Computed values

Q: What does GGA-PBEsol give for HfPbO4 (Pmmm)?
A: The lowest optical phonon at the zone centre (negative if imaginary) is 45.31 cm⁻¹, the mean linear thermal expansion coefficient at 300 K is 2.115 10⁻⁶/K, the mean Grüneisen parameter at 300 K is 0.445, the heat capacity at constant pressure at 300 K is 119.52 J/(mol K) and the entropy at 298.15 K is 139.68 J/(mol K).

Q: What does r²SCAN give for cubic Ba₂HgGe (Fm3̄m, no. 225)?
A: The lowest optical phonon at the zone centre (negative if imaginary) is 52.59 cm⁻¹, the mean linear thermal expansion coefficient at 300 K is 17.28 10⁻⁶/K, the mean Grüneisen parameter at 300 K is 1.347, the heat capacity at constant pressure at 300 K is 101.28 J/(mol K) and the entropy at 298.15 K is 220.08 J/(mol K).

Task: estimate the PET-OMAD-S (machine-learned potential) result for rhombohedral CdIn₂SiO₆ (R3̄, no. 148).
Answer: lowest optical phonon at the zone centre (negative if imaginary) 120.7 cm⁻¹, mean linear thermal expansion coefficient at 300 K 5.734 10⁻⁶/K, mean Grüneisen parameter at 300 K 0.951, heat capacity at constant pressure at 300 K 190.9 J/(mol K) and entropy at 298.15 K 196.4 J/(mol K)

Q: What does r²SCAN give for α-CdP₂?
A: The lowest optical phonon at the zone centre (negative if imaginary) is 57.61 cm⁻¹, the mean linear thermal expansion coefficient at 300 K is 6.399 10⁻⁶/K, the mean Grüneisen parameter at 300 K is 0.774, the heat capacity at constant pressure at 300 K is 65.85 J/(mol K) and the entropy at 298.15 K is 88.14 J/(mol K).
Experiment gives CdP2 (P43212) a heat capacity of 68.19 J/(mol K) (300 K).

Task: estimate the PET-OMAD-S (machine-learned potential) result for Ba2CaAl2As4 (C2/m).
Answer: lowest optical phonon at the zone centre (negative if imaginary) 56.16 cm⁻¹, mean linear thermal expansion coefficient at 300 K 16.37 10⁻⁶/K, mean Grüneisen parameter at 300 K 1.369, heat capacity at constant pressure at 300 K 216.18 J/(mol K) and entropy at 298.15 K 330.84 J/(mol K)

Q: What does PET-OMAD-S (machine-learned potential) give for tetragonal PtAg₃ (P4/mmm, no. 123)?
A: The lowest optical phonon at the zone centre (negative if imaginary) is 75.20 cm⁻¹, the mean linear thermal expansion coefficient at 300 K is 13.27 10⁻⁶/K, the mean Grüneisen parameter at 300 K is 2.252, the heat capacity at constant pressure at 300 K is 99.40 J/(mol K) and the entropy at 298.15 K is 161.16 J/(mol K).

Q: What does GGA-PBEsol give for CaAs2 (P21/m)?
A: The lowest optical phonon at the zone centre (negative if imaginary) is 70.40 cm⁻¹, the mean linear thermal expansion coefficient at 300 K is 12.21 10⁻⁶/K, the mean Grüneisen parameter at 300 K is 0.983, the heat capacity at constant pressure at 300 K is 72.06 J/(mol K) and the entropy at 298.15 K is 108.39 J/(mol K).

Q: What does r²SCAN give for trigonal Sr₂CaTe₃ (P3̄m1, no. 164)?
A: The lowest optical phonon at the zone centre (negative if imaginary) is 65.36 cm⁻¹, the mean linear thermal expansion coefficient at 300 K is 14.89 10⁻⁶/K, the thermal expansion coefficient across the c axis at 300 K is 15.02 10⁻⁶/K, the thermal expansion coefficient along the c axis at 300 K is 14.63 10⁻⁶/K, the mean Grüneisen parameter at 300 K is 1.450 and the heat capacity at constant pressure at 300 K is 149.04 J/(mol K).

Task: estimate the GGA-PBEsol result for tetragonal BeCdSi₂As₄ (I4̄, no. 82).
Answer: lowest optical phonon at the zone centre (negative if imaginary) 70.67 cm⁻¹, mean linear thermal expansion coefficient at 300 K 5.120 10⁻⁶/K, mean Grüneisen parameter at 300 K 0.663, heat capacity at constant pressure at 300 K 174.96 J/(mol K) and entropy at 298.15 K 226.16 J/(mol K)

Task: estimate the GGA-PBEsol result for cubic MgF₂ (Pa3̄, no. 205).
Answer: lowest optical phonon at the zone centre (negative if imaginary) 118.2 cm⁻¹, mean linear thermal expansion coefficient at 300 K 12.77 10⁻⁶/K, mean Grüneisen parameter at 300 K 1.272, heat capacity at constant pressure at 300 K 62.13 J/(mol K) and entropy at 298.15 K 57.09 J/(mol K)
Experiment gives MgF2 (P42/mnm) a linear thermal expansion coefficient of 11.5 10⁻⁶/K, a Grüneisen parameter of 1.21 (298 K) and a heat capacity of 14.71 cal/(mol K) (single crystal, 298.15 K, extrapolated from 296.5 K, adiabatic calorimetry). Experiment gives MgF2 (sellaite, P42/mnm) a standard entropy of 57.22 J/(mol K) (298 K).

Q: What does r²SCAN give for rhombohedral Ca₂SbI (R3̄m, no. 166)?
A: The lowest optical phonon at the zone centre (negative if imaginary) is 48.21 cm⁻¹, the mean linear thermal expansion coefficient at 300 K is 23.52 10⁻⁶/K, the thermal expansion coefficient across the c axis at 300 K is 19.99 10⁻⁶/K, the thermal expansion coefficient along the c axis at 300 K is 30.58 10⁻⁶/K, the mean Grüneisen parameter at 300 K is 1.665 and the heat capacity at constant pressure at 300 K is 100.16 J/(mol K).

Q: What does GGA-PBEsol give for cubic HfPdCuIn (F4̄3m, no. 216)?
A: The lowest optical phonon at the zone centre (negative if imaginary) is 115.9 cm⁻¹, the mean linear thermal expansion coefficient at 300 K is 12.09 10⁻⁶/K, the mean Grüneisen parameter at 300 K is 2.239, the heat capacity at constant pressure at 300 K is 100.20 J/(mol K) and the entropy at 298.15 K is 165.08 J/(mol K).

Q: What does r²SCAN give for orthorhombic AlB₄P₄Sb (Imm2, no. 44)?
A: The lowest optical phonon at the zone centre (negative if imaginary) is 113.0 cm⁻¹, the mean linear thermal expansion coefficient at 300 K is 2.959 10⁻⁶/K, the mean Grüneisen parameter at 300 K is 0.595, the heat capacity at constant pressure at 300 K is 171.7 J/(mol K) and the entropy at 298.15 K is 151.2 J/(mol K).

Task: estimate the GGA-PBEsol result for orthorhombic SnSi₃ (Fmm2, no. 42).
Answer: lowest optical phonon at the zone centre (negative if imaginary) 90.40 cm⁻¹, mean linear thermal expansion coefficient at 300 K 2.588 10⁻⁶/K, mean Grüneisen parameter at 300 K 0.370, heat capacity at constant pressure at 300 K 85.60 J/(mol K) and entropy at 298.15 K 105.28 J/(mol K)

Q: What does r²SCAN give for cristobalite-type BPO₄ (at p = 12 GPa)?
A: The lowest optical phonon at the zone centre (negative if imaginary) is 299.9 cm⁻¹, the mean linear thermal expansion coefficient at 300 K is 4.953 10⁻⁶/K, the mean Grüneisen parameter at 300 K is 0.649, the heat capacity at constant pressure at 300 K is 73.74 J/(mol K) and the entropy at 298.15 K is 53.988 J/(mol K).
Experimentally, BPO4 (I-4) at ambient pressure has a linear thermal expansion coefficient of 9.4 10⁻⁶/K (powder, 298 to 1173 K, high-temperature X-ray diffraction).

Task: estimate the PET-OMAD-S (machine-learned potential) result for cubic Nb₃Cu (Pm3̄n, no. 223).
Answer: lowest optical phonon at the zone centre (negative if imaginary) 69.25 cm⁻¹, mean linear thermal expansion coefficient at 300 K 12.30 10⁻⁶/K, mean Grüneisen parameter at 300 K 2.268, heat capacity at constant pressure at 300 K 99.04 J/(mol K) and entropy at 298.15 K 157.04 J/(mol K)

Q: What does r²SCAN give for orthorhombic ScBa₂TaO₆ (Amm2, no. 38)?
A: The lowest optical phonon at the zone centre (negative if imaginary) is 87.48 cm⁻¹, the mean linear thermal expansion coefficient at 300 K is 5.865 10⁻⁶/K, the mean Grüneisen parameter at 300 K is 0.998, the heat capacity at constant pressure at 300 K is 204.7 J/(mol K) and the entropy at 298.15 K is 235.7 J/(mol K).

Q: What does GGA-PBEsol give for wolframite InTaO₄?
A: The lowest optical phonon at the zone centre (negative if imaginary) is 106.2 cm⁻¹, the mean linear thermal expansion coefficient at 300 K is 3.890 10⁻⁶/K, the mean Grüneisen parameter at 300 K is 0.807, the heat capacity at constant pressure at 300 K is 114.66 J/(mol K) and the entropy at 298.15 K is 117.90 J/(mol K).

Task: estimate the GGA-PBEsol result for Ga3NPAs (Imm2).
Answer: lowest optical phonon at the zone centre (negative if imaginary) 71.66 cm⁻¹, mean linear thermal expansion coefficient at 300 K 5.837 10⁻⁶/K, mean Grüneisen parameter at 300 K 0.829, heat capacity at constant pressure at 300 K 130.98 J/(mol K) and entropy at 298.15 K 161.28 J/(mol K)

Q: What does LDA give for orthorhombic AlVO₄ (Cmcm, no. 63)?
A: The lowest optical phonon at the zone centre (negative if imaginary) is 183.5 cm⁻¹, the mean electronic relative permittivity is 4.176, the mean linear thermal expansion coefficient at 300 K is 5.109 10⁻⁶/K, the mean Grüneisen parameter at 300 K is 0.659, the heat capacity at constant pressure at 300 K is 101.52 J/(mol K) and the entropy at 298.15 K is 83.16 J/(mol K).

Q: What does PET-OMAD-S (machine-learned potential) give for cubic MgPd₂Al (Fm3̄m, no. 225)?
A: The lowest optical phonon at the zone centre (negative if imaginary) is 122.4 cm⁻¹, the mean linear thermal expansion coefficient at 300 K is 14.72 10⁻⁶/K, the mean Grüneisen parameter at 300 K is 2.147, the heat capacity at constant pressure at 300 K is 94.88 J/(mol K) and the entropy at 298.15 K is 128.20 J/(mol K).

Task: estimate the GGA-PBEsol result for chalcopyrite CuGaSe2 (I-42d) (at 0.5 GPa).
Answer: lowest optical phonon at the zone centre (negative if imaginary) 63.15 cm⁻¹, mean linear thermal expansion coefficient at 300 K 7.310 10⁻⁶/K, mean Grüneisen parameter at 300 K 0.876, heat capacity at constant pressure at 300 K 94.84 J/(mol K) and entropy at 298.15 K 144.28 J/(mol K)
As measured, CuGaSe2 (chalcopyrite, I-42d) at ambient pressure has a linear thermal expansion coefficient of 13.1 10⁻⁶/K (along a, 300 to 670 K).

Task: estimate the GGA-PBEsol result for AgAu2In (P4/mmm).
Answer: lowest optical phonon at the zone centre (negative if imaginary) 31.59 cm⁻¹, mean linear thermal expansion coefficient at 300 K 23.28 10⁻⁶/K, mean Grüneisen parameter at 300 K 3.774, heat capacity at constant pressure at 300 K 106.60 J/(mol K) and entropy at 298.15 K 199.68 J/(mol K)

Q: What does PET-OMAD-S (machine-learned potential) give for orthorhombic Ga₂Te₃ (Imm2, no. 44)?
A: The lowest optical phonon at the zone centre (negative if imaginary) is 32.37 cm⁻¹, the mean linear thermal expansion coefficient at 300 K is 6.782 10⁻⁶/K, the mean Grüneisen parameter at 300 K is 0.405, the heat capacity at constant pressure at 300 K is 120.65 J/(mol K) and the entropy at 298.15 K is 217.70 J/(mol K).
Experiment gives Ga2Te3 (F-43m) a linear thermal expansion coefficient of 8.3 10⁻⁶/K (300 K) and a heat capacity of 129.58 J/(mol K) (298 K). Experiment gives Ga2Te3 (cubic, F-43m) a standard entropy of 213.4 J/(mol K) (298 K).